formula, symmetry, system, functional, remark, result, measured
Ba4CoOs2O12, R-3m, -, r2SCAN+U, -, mean Bader basin volume (Ba) 21.3 Å³; mean Bader basin volume (Co) 8.9 Å³; mean Bader basin volume (Os) 9.3 Å³; mean Bader basin volume (O) 12.3 Å³, -
Ni2Ir, Immm, -, r2SCAN meta-GGA, -, unscreened plasma energy of free electrons 5.49 eV; least unscreened plasma energy over polarisations 4.59 eV; plasmonic quality −ε1/ε2 at 633 nm 0.51; sunlight absorbed by an opaque piece 28 %; daylight through a 10 nm film 14 %; mean interband ε2 from 800 to 2500 nm 70, -
Ra2SeF2, I4/mmm, -, DFT (PBEsol), without LO-TO splitting, top optical phonon 258 cm-1, -
Rb2SnO2, P2_12_12_1, for T = 300 K, r2SCAN meta-GGA, -, frequency below which heat is carried in 100 nm grains (50%) 32 cm-1; frequency below which heat is carried in 100 nm grains (90%) 286 cm-1, -
MgRhPtIn, F-43m, -, r2SCAN meta-GGA, -, energy of formation -0.68 eV/atom, -
3R-LaCuO2, -, H interstitial (H_{i}), r2SCAN with HSE06 band edges, further charges may be stable, zero phonon line (hole capture at charge 0) 1.98 eV; relaxation energy (hole capture at charge 0) 1.03 eV; emission peak if radiative (hole capture at charge 0) 0.95 eV; emission width at 300 K (hole capture at charge 0) 0.57 eV, -
LiIr2Te4, R-3m, -, r2SCAN+rVV10, -, exfoliation energy 49.6 meV/Å²; exfoliation energy without the dispersion term 27.5 meV/Å², -
Sm2Pd2In, P4/mbm, -, r2SCAN meta-GGA, -, superconducting temperature at other mu star without 4f moments (0.10) 1.0 K; superconducting temperature at other mu star without 4f moments (0.16) 0.28 K, -
Cs6H2Br3Cl, C2/m, -, r2SCAN+rVV10, -, electron mass (at 2° from the normal to the ab plane) 1.1 m_e; electron mass (across that direction) 0.70 m_e, -
β-beryllium nitride, -, -1.2% (0001) biaxial strain, TM, -, volume 6.6 Å³/atom, unstrained Be3N2 (Ia-3): volume = 6.75 Å³/atom (diffraction)
δ-NbNi3, -, -, r2SCAN meta-GGA, -, absorption of a small sphere in water (400 to 700 nm) 7.9 μm²/μm³; absorption of a small sphere in water (700 to 1350 nm) 3.0 μm²/μm³, -
Sr(SH)I, P6_3mc, -, r2SCAN+rVV10, -, volume 29.3 Å³/atom, -
sulvanite Cu3NbS4, P-43m, "P on S's site, in the growth that favours it most", r2SCAN with HSE06 band edges, further charges may be stable, formation energy with Fermi level in mid gap 1.14 eV, -
M-niobium pentoxide, -, "O vacancy (V_{O}), crystallographic site 16l, atomic coordinates 0.07, 0.21, 0", DD-RSH-CAM, "further charges may be stable; By its imaginary polar vibration the perfect crystal would distort at 0 K, and these numbers are for the undistorted form", transition level above valence band (+2/+1) 3.77 eV; transition level below conduction band (+2/+1) 0.00 eV; transition level above valence band (+1/0) 3.77 eV; transition level below conduction band (+1/0) 0.00 eV, -
CoPd2Ag, R-3m, -, r2SCAN meta-GGA, -, mean Bader basin volume (Co) 11.5 Å³; mean Bader basin volume (Pd) 15.8 Å³; mean Bader basin volume (Ag) 15.5 Å³, -
GaSb3As4, P-3m1, -, MS-B86bl, -, density of states within about 0.2 eV of the Fermi level 0.417 states/eV per atom, -
GaP5, Cc, at 6 GPa, r2SCAN+D3(BJ), -, reflectance at 589 nm 53.59 %; refractive index at 589 nm 4.744; extinction coefficient at 589 nm 2.810; refractive index at 193 nm 1.441; extinction coefficient at 193 nm 2.848, -
KAl5S8, C2/m, -, r2SCAN meta-GGA, -, hole mass (at 2° from c) 0.70 m_e; hole mass (along b) 2.7 m_e; hole mass (at 2° from the normal to the bc plane) 4.4 m_e, -
Mg6Si2N, Fm-3m, -, PET-OMAD-S (machine-learned potential), -, lowest optical phonon at the zone centre (negative if imaginary) 36.88 cm⁻¹, -
Mo2OF8, C2/m, -, HSE06 hybrid DFT, -, electronic permittivity 3.54; refractive index 1.88; birefringence 0.907; reflectance below the gap 0.094; electronic polarisability 17.9 Å³ per formula unit, -
VWB3, Cmcm, -, r2SCAN meta-GGA, -, interband ε2 (0.5 eV) 109; interband ε2 (0.75 eV) 76; interband ε2 (1 eV) 54; interband ε2 (1.25 eV) 35; interband ε2 (1.5 eV) 28; interband ε2 (2 eV) 21, -
V2WAl, P4/mmm, -, r2SCAN meta-GGA, -, permittivity at 633 nm (ε1) 6.5; permittivity at 633 nm (ε2) 35, -
TlCo3O6, C2/m, -, r2SCAN+U, -, nearest neighbours (Co–O) 1.88 Å; nearest neighbours (Tl–O) 2.30 Å, -
MoTi3C2Si2, Pmm2, -, HISS, -, volume 13.2 Å³/atom, -